Simulation summary

LaRuSi3 (I4mm); r2SCAN with the coupling to phonons; Sommerfeld coefficient γ in r2SCAN: 6.73 mJ/(mol K²) [experiment: Sommerfeld coefficient 6.5 mJ/(mol K²) (at a low temperature, by relaxation calorimetry, on a polycrystal)]
ZrRe$_{2}$ (Fd$\bar{3}$m, cubic); r2SCAN with the coupling to phonons; Sommerfeld coefficient γ in r2SCAN: 18.93 mJ/(mol K²) [experiment: ZrRe2 (P63/mmc): Sommerfeld coefficient 12.9 mJ/(mol K²) (at low temperatures, from the heat capacity, on a polycrystal)]
ThCr2Si2-type YIr$_{2}$Si$_{2}$; r2SCAN with the coupling to phonons; Sommerfeld coefficient γ in r2SCAN: 6.34 mJ/(mol K²) [experiment: YIr2Si2 (P4/nmm): Sommerfeld coefficient 8 mJ/(mol K²) (from the heat capacity, on a polycrystal)]
C15 LaRh2 (Fd-3m); r2SCAN with the coupling to phonons; Sommerfeld coefficient γ in r2SCAN: 3.93 mJ/(mol K²) [experiment: Sommerfeld coefficient 6.39 mJ/(mol K²)]
SrAuSi$_{3}$ (I4mm, tetragonal); r2SCAN with the coupling to phonons; Sommerfeld coefficient γ in r2SCAN: 4.29 mJ/(mol K²) [experiment: Sommerfeld coefficient 6 mJ/(mol K²) (BaNiSn3 type, polycrystal, specific heat)]
SrSnP (P4/nmm, tetragonal); r2SCAN with the coupling to phonons; Sommerfeld coefficient γ in r2SCAN: 3.24 mJ/(mol K²) [experiment: Sommerfeld coefficient 2.769 mJ/(mol K²) (by heat capacity, on a single crystal)]